First-principles data

Within r2SCAN, LiCl (P63mc) is found to have an optical dielectric constant of 2.39, a lowest zone-center optical phonon frequency of 75 1/cm, a max. Gamma-point phonon frequency (incl. LO/TO splitting) of 445 1/cm and an average polar-mode frequency ⟨ω⟩ of 323 1/cm. In experiments on LiCl (NaCl type, Fm-3m), the electronic permittivity is 2.7 (infrared reflectivity oscillator fit).
Within r2SCAN, F$_{6}$GeLiRb (F$\bar{4}$3m) is found to have an optical dielectric constant of 1.98, a frequency of the lowest-lying optical mode of 113 1/cm, a max. Gamma-point phonon frequency (incl. LO/TO splitting) of 626 1/cm and a Pekar factor 1/ε$_{∞}$ − 1/ε_0 of 0.391.
MgNb$_{2}$O$_{9}$Pb$_{3}$ (Cmmm) was studied in r2SCAN, where its optical dielectric constant equals 6.51, its lowest zone-center optical phonon frequency equals -173 1/cm and its max. Gamma-point phonon frequency (incl. LO/TO splitting) equals 833 1/cm. In the lab, MgNb2O9Pb3 (cubic perovskite (average), B-site disordered relaxor, Pm-3m) shows an electronic permittivity of 5.83 (single crystal, fit of IR reflectivity).
SrBi2O3(TeO3) (Cmc21) was studied in r2SCAN, where its optical dielectric constant equals 4.90, its lowest zone-center optical phonon frequency equals 44 1/cm, its max. Gamma-point phonon frequency (incl. LO/TO splitting) equals 711 1/cm and its average polar-mode frequency ⟨ω⟩ equals 113 1/cm.
Ba2SrF6 (Immm) was studied in HSE06, where its optical dielectric constant equals 2.17, its frequency of the lowest-lying optical mode equals 83 1/cm and its phonon ω$_{max}$ equals 352 1/cm.
Within r2SCAN, Br$_{3}$OW (Immm) is found to have an optical dielectric constant of 5.77, a frequency of the lowest-lying optical mode of -16 1/cm, a max. Gamma-point phonon frequency (incl. LO/TO splitting) of 741 1/cm, a greatest of the three principal refractive indices of 2.72 and a largest principal value of Z*(W) of 11.64 e.
Cl$_{2}$Zn (Pna2$_{1}$) was studied in r2SCAN, where its optical dielectric constant equals 2.98.
Within r2SCAN, GeI$_{2}$SnTe (P3m1) is found to have an optical dielectric constant of 12.31.
Within r2SCAN, BrNdO (P4/nmm) is found to have an optical dielectric constant of 4.29.
Within r2SCAN, BaFNSr (R3m) is found to have an optical dielectric constant of 4.67, a lowest zone-center optical phonon frequency of 76 1/cm, a max. Gamma-point phonon frequency (incl. LO/TO splitting) of 466 1/cm and an average polar-mode frequency ⟨ω⟩ of 115 1/cm.
Rb2LiAlF6 (Fm-3m) was studied in PBEsol, where its optical dielectric constant equals 2.22, its lowest zone-center optical phonon frequency equals 110 1/cm, its max. Gamma-point phonon frequency (incl. LO/TO splitting) equals 604 1/cm and its average polar-mode frequency ⟨ω⟩ equals 151 1/cm.
BeGeO$_{4}$Pb (R3) was studied in r2SCAN, where its optical dielectric constant equals 3.68, its lowest zone-center optical phonon frequency equals 26 1/cm, its max. Gamma-point phonon frequency (incl. LO/TO splitting) equals 931 1/cm and its average polar-mode frequency ⟨ω⟩ equals 27 1/cm.
Be$_{2}$Se$_{4}$Si (I$\bar{4}$) was studied in r2SCAN, where its optical dielectric constant equals 6.17, its lowest zone-center optical phonon frequency equals 117 1/cm, its max. Gamma-point phonon frequency (incl. LO/TO splitting) equals 558 1/cm and its Pekar factor 1/ε$_{∞}$ − 1/ε_0 equals 0.0431.
Li4WO5 (P-1) was studied in HSE06, where its optical dielectric constant equals 3.52, its lowest zone-center optical phonon frequency equals 64 1/cm and its max. Gamma-point phonon frequency (incl. LO/TO splitting) equals 880 1/cm.
Pr2CoScO6 (P21/c) was studied in r2SCAN, where its optical dielectric constant equals 5.48, its frequency of the lowest-lying optical mode equals 89 1/cm, its max. Gamma-point phonon frequency (incl. LO/TO splitting) equals 712 1/cm, its greatest of the three principal refractive indices equals 2.35 and its largest principal value of Z*(Sc) equals 4.63 e.
Ag$_{2}$Br$_{4}$Pb (C2/m) was studied in r2SCAN, where its optical dielectric constant equals 5.11, its frequency of the lowest-lying optical mode equals 23 1/cm, its max. Gamma-point phonon frequency (incl. LO/TO splitting) equals 146 1/cm and its Ag vibrational wavenumber (in phase with its own images) equals 68 1/cm.
monoclinic FOSc (P2$_{1}$/c) was studied in HSE06, where its optical dielectric constant equals 3.26, its lowest zone-center optical phonon frequency equals 91 1/cm and its max. Gamma-point phonon frequency (incl. LO/TO splitting) equals 738 1/cm.
Within r2SCAN, La$_{2}$O$_{15}$Si$_{6}$ (R$\bar{3}$c) is found to have an optical dielectric constant of 2.77, a lowest zone-center optical phonon frequency of 62 1/cm and a max. Gamma-point phonon frequency (incl. LO/TO splitting) of 1221 1/cm.
HOSc (I4$_{1}$md) was studied in r2SCAN, where its optical dielectric constant equals 3.90, its frequency of the lowest-lying optical mode equals 155 1/cm, its max. Gamma-point phonon frequency (incl. LO/TO splitting) equals 1616 1/cm, its greatest of the three principal refractive indices equals 1.98 and its largest principal value of Z*(Sc) equals 3.87 e.
ScBO3 (C2/c) was studied in r2SCAN, where its optical dielectric constant equals 3.83, its frequency of the lowest-lying optical mode equals 21 1/cm and its max. Gamma-point phonon frequency (incl. LO/TO splitting) equals 1247 1/cm.
Within r2SCAN, LiMgVO4 (I212121) is found to have an optical dielectric constant of 3.08, a lowest zone-center optical phonon frequency of 98 1/cm and a max. Gamma-point phonon frequency (incl. LO/TO splitting) of 937 1/cm.
Ca2TiO4 (Pbca) was studied in r2SCAN, where its optical dielectric constant equals 4.56, its lowest zone-center optical phonon frequency equals 93 1/cm, its max. Gamma-point phonon frequency (incl. LO/TO splitting) equals 814 1/cm, its wavenumber of the lowest infrared-active vibration equals 113 1/cm and its zero-frequency birefringence equals 5.39.
Within r2SCAN, In$_{2}$MgO$_{8}$Pb$_{4}$ (P$\bar{1}$) is found to have an optical dielectric constant of 7.28, a lowest zone-center optical phonon frequency of 51 1/cm and a max. Gamma-point phonon frequency (incl. LO/TO splitting) of 613 1/cm.
PbHfF6 (R-3) was studied in r2SCAN, where its optical dielectric constant equals 2.16, its lowest zone-center optical phonon frequency equals 38 1/cm and its max. Gamma-point phonon frequency (incl. LO/TO splitting) equals 620 1/cm.